{"compound": "Mn3InC", "space_group": "Pm-3m", "method": "DFT (r2SCAN)", "lattice constant a [Å]": 4.072, "density [g/cm³]": 7.173, "mean distance to the nearest neighbour [Å]": 2.205, "mean distance from In to its 12 nearest neighbours [Å]": 2.879, "expt.": "a = 3.997 Å (room-temperature powder XRD)"}
{"compound": "tetragonal TlS", "space_group": "I4/mcm", "method": "vdW-DF3-opt2", "lattice constant a [Å]": 7.768, "lattice constant c [Å]": 6.892, "expt.": "a = 7.79, c = 6.79 Å (tetragonal)"}
{"compound": "Ti2Pt2NiCuAl2", "space_group": "P-4m2", "method": "DFT (PBEsol)", "lattice constant a [Å]": 4.291, "lattice constant c [Å]": 6.054, "density [g/cm³]": 9.863, "mean distance to the nearest neighbour [Å]": 2.617, "shortest distance from Ti to its first shell of neighbours [Å]": 2.608, "longest distance from Ti to its first shell of neighbours [Å]": 2.644}
{"compound": "Au3SnSb2", "space_group": "I4/mmm", "system": "Ga_Sn center, substitution level 1/5", "method": "DFT (r2SCAN)", "lattice constant a [Å]": 3.997, "lattice constant c [Å]": 17.27, "mean distance from the doped site to its 6 nearest neighbours [Å]": 2.770, "change in volume per atom [%]": -0.939}
{"compound": "Ta4Al2CN", "space_group": "P-31m", "method": "DFT (r2SCAN)", "lattice constant a [Å]": 5.234, "lattice constant c [Å]": 14.18, "density [g/cm³]": 11.91, "mean distance to the nearest neighbour [Å]": 2.345}
{"compound": "Sc3InN4", "space_group": "Pm-3m", "system": "C substituting for N (next to 6 Sc), 3.12% C", "method": "DFT (PBEsol)", "lattice constant a [Å]": 4.528, "mean distance from the doped site to its 6 nearest neighbours [Å]": 2.276, "change in volume per atom [%]": 0.272}
{"compound": "Ba2Ga3Si", "space_group": "Amm2", "method": "DFT (r2SCAN)", "lattice constant a [Å]": 10.32, "density [g/cm³]": 5.090, "mean distance to the nearest neighbour [Å]": 2.859}
{"compound": "Pb3CdSSe3", "space_group": "Cm", "method": "hybrid DFT (HSE06)", "lattice constant a [Å]": 14.03, "lattice constant b [Å]": 4.257, "lattice constant c [Å]": 7.378, "density [g/cm³]": 7.689, "mean distance to the nearest neighbour [Å]": 2.885, "β of the conventional cell [°]": 100.6}
{"compound": "YAgSSe", "space_group": "Cmm2", "system": "uniaxial strain ∥ [010]: +1.5%", "method": "DFT (r2SCAN)", "lattice constant a [Å]": 9.172, "lattice constant b [Å]": 9.828, "lattice constant c [Å]": 4.142, "density [g/cm³]": 5.475, "mean distance to the nearest neighbour [Å]": 2.690, "shortest distance from Ag to its first shell of neighbours [Å]": 2.658}
{"compound": "Cu6Sn5", "space_group": "C2/c", "method": "HSEsol", "lattice constant a [Å]": 10.931, "lattice constant b [Å]": 7.206, "lattice constant c [Å]": 9.772, "cell angle β [degrees]": 98.79, "expt.": "a = 11.022, b = 7.282, c = 9.827 Å (on the paper's own axes)"}
{"compound": "Ba2Ru2O7", "space_group": "Fd-3m", "method": "DFT (r2SCAN)", "lattice constant a [Å]": 10.68, "density [g/cm³]": 6.428, "mean distance to the nearest neighbour [Å]": 2.077}
{"compound": "hcp Ru", "space_group": "P63/mmc", "method": "DFT (r2SCAN)", "lattice constant a [Å]": 2.709, "lattice constant c [Å]": 4.264, "density [g/cm³]": 12.39, "mean distance to the nearest neighbour [Å]": 2.644, "shortest distance from Ru to its first shell of neighbours [Å]": 2.644, "longest distance from Ru to its first shell of neighbours [Å]": 2.709, "expt.": "a = 2.7, c = 4.27 Å, density 12.36 g/cm³ (hcp, 293 K, X-ray diffraction)"}
{"compound": "Sr4HgPb2", "space_group": "R-3m", "system": "Ge_Pb center, substitution level 1/8", "method": "DFT (r2SCAN)", "lattice constant a [Å]": 5.686, "lattice constant c [Å]": 27.84, "mean distance from the doped site to its 8 nearest neighbours [Å]": 3.387, "change in volume per atom [%]": -1.635}
{"compound": "Co3Ga2Ge", "space_group": "Cmmm", "system": "treated as non-magnetic", "method": "DFT (PBEsol)", "lattice constant a [Å]": 4.072, "lattice constant b [Å]": 12.31, "lattice constant c [Å]": 2.769, "density [g/cm³]": 9.301, "mean distance to the nearest neighbour [Å]": 2.423}
{"compound": "Co2MnGe", "space_group": "Fm-3m", "method": "B3LYP", "lattice constant a [Å]": 5.777, "expt.": "a = 5.745 Å (Cu2MnAl type)"}
{"compound": "ordered Ge0.25Si0.75", "space_group": "Cmcm", "system": "Al_Ge center, +2.4% biaxial strain in the (010) plane, 1/8 doping", "method": "DFT (PBEsol)", "lattice constant a [Å]": 7.947, "lattice constant b [Å]": 10.80, "lattice constant c [Å]": 3.974, "mean distance from the doped site to its 4 nearest neighbours [Å]": 2.446, "change in volume per atom [%]": 0.139}
{"compound": "baddeleyite-type NbNO", "system": "+1% isotropic strain within the (010) plane", "method": "DFT (r2SCAN)", "lattice constant a [Å]": 5.032, "lattice constant b [Å]": 5.007, "lattice constant c [Å]": 5.248, "density [g/cm³]": 6.265, "mean distance to the nearest neighbour [Å]": 2.005, "shortest distance from N to its first shell of neighbours [Å]": 2.045, "expt.": "NbNO (P21/c): a = 4.97, b = 5.033, c = 5.193 Å (298 K, X-ray diffraction, on the paper's own axes)"}
{"compound": "ScRhCoIn", "space_group": "F-43m", "method": "DFT (r2SCAN)", "lattice constant a [Å]": 6.288}
{"compound": "CoMn2TiO6", "space_group": "R3", "method": "DFT (PBEsol)", "lattice constant a [Å]": 4.894, "lattice constant c [Å]": 13.84, "density [g/cm³]": 5.427, "mean distance to the nearest neighbour [Å]": 1.898}
{"compound": "GeBi2Te4", "space_group": "R-3m", "system": "Hg substituting for Bi, 7.14% Hg", "method": "r2SCAN+rVV10", "lattice constant a [Å]": 4.330, "lattice constant c [Å]": 41.88, "mean distance from the doped site to its 6 nearest neighbours [Å]": 3.420, "change in volume per atom [%]": -0.342}
{"compound": "Nb2TaMo6", "space_group": "C2/m", "system": "-4.5% uniaxial strain along [100]", "method": "DFT (r2SCAN)", "lattice constant a [Å]": 12.57, "lattice constant b [Å]": 4.560, "lattice constant c [Å]": 5.388, "density [g/cm³]": 10.78, "mean distance to the nearest neighbour [Å]": 2.635, "shortest distance from Mo to its first shell of neighbours [Å]": 2.631}
{"compound": "Ba2Lu2O5", "space_group": "P4/mmm", "system": "-3% isotropic strain within the (001) plane", "method": "DFT (r2SCAN)", "lattice constant a [Å]": 4.178, "lattice constant c [Å]": 8.588, "density [g/cm³]": 7.804, "mean distance to the nearest neighbour [Å]": 2.275, "shortest distance from Ba to its first shell of neighbours [Å]": 2.758, "longest distance from Ba to its first shell of neighbours [Å]": 3.253}
{"compound": "CaB2GeO6", "space_group": "R-3", "method": "hybrid DFT (HSE06)", "lattice constant a [Å]": 4.703, "lattice constant c [Å]": 15.71, "density [g/cm³]": 3.813, "mean distance to the nearest neighbour [Å]": 1.525}
{"compound": "UCuSb2", "space_group": "P4/nmm", "method": "DFT (PBEsol)", "lattice constant a [Å]": 4.294, "lattice constant c [Å]": 9.299, "density [g/cm³]": 10.56, "mean distance to the nearest neighbour [Å]": 2.867, "expt.": "c = 9.64 Å"}
{"compound": "Tl2Hg3Se4", "space_group": "C2/c", "method": "rev-vdW-DF2", "lattice constant a [Å]": 12.127, "lattice constant b [Å]": 7.029, "lattice constant c [Å]": 13.430, "cell angle β [degrees]": 116.68}
{"compound": "CoNiCu5", "space_group": "I4mm", "method": "DFT (r2SCAN)", "lattice constant a [Å]": 2.497, "lattice constant c [Å]": 25.15}
{"compound": "SiO2", "space_group": "P21/c", "system": "-0.75% isotropic strain within the (100) plane", "method": "DFT (PBEsol)", "remark": "doubtful", "lattice constant a [Å]": 14.02, "lattice constant b [Å]": 4.994, "lattice constant c [Å]": 17.31, "strain normal to the (100) plane [%]": 0.366}
{"compound": "ordered Hg0.2Zn0.8Se0.2Te0.8", "space_group": "Cm", "method": "hybrid DFT (HSE06)", "lattice constant a [Å]": 22.58, "lattice constant b [Å]": 4.338, "lattice constant c [Å]": 6.122, "density [g/cm³]": 6.045, "mean distance to the nearest neighbour [Å]": 2.608, "β of the conventional cell [°]": 105.6}
{"compound": "Ce3Pd3Bi4", "space_group": "I-43d", "method": "r2SCAN+rVV10", "lattice constant a [Å]": 10.039, "expt.": "a = 10.052 Å (X-ray diffraction)"}
{"compound": "Cd4Hg2S3Se3", "space_group": "Pmm2", "system": "In_Cd center (site 4 of 4), substitution level 1/8", "method": "DFT (r2SCAN)", "lattice constant a [Å]": 4.277, "lattice constant b [Å]": 4.292, "lattice constant c [Å]": 18.10, "mean distance from the doped site to its 4 nearest neighbours [Å]": 2.529, "change in volume per atom [%]": 1.487}
{"compound": "ReB4", "space_group": "P63/mmc", "method": "optB86b-vdW", "lattice constant a [Å]": 2.932, "lattice constant c [Å]": 10.829, "expt.": "a = 2.93, c = 10.815 Å (hexagonal, puckered boron layers linked by B2 dumbbells, 300 K, synchrotron powder XRD)"}
{"compound": "MoTe2", "space_group": "P21/m", "system": "at 2 GPa", "method": "r2SCAN+D3(BJ)", "lattice constant a [Å]": 6.309, "lattice constant b [Å]": 3.482, "lattice constant c [Å]": 13.37, "density [g/cm³]": 7.961, "mean distance to the nearest neighbour [Å]": 2.721, "shortest distance from Te to its first shell of neighbours [Å]": 2.688, "expt.": "MoTe2 (monoclinic 1T', P21/m): a = 6.335, b = 3.471, c = 13.853 Å (powder, 300 K, X-ray pair distribution function refinement, on the paper's own axes); MoTe2 (β, monoclinic, P21/m) at ambient pressure: density 7.67 g/cm³"}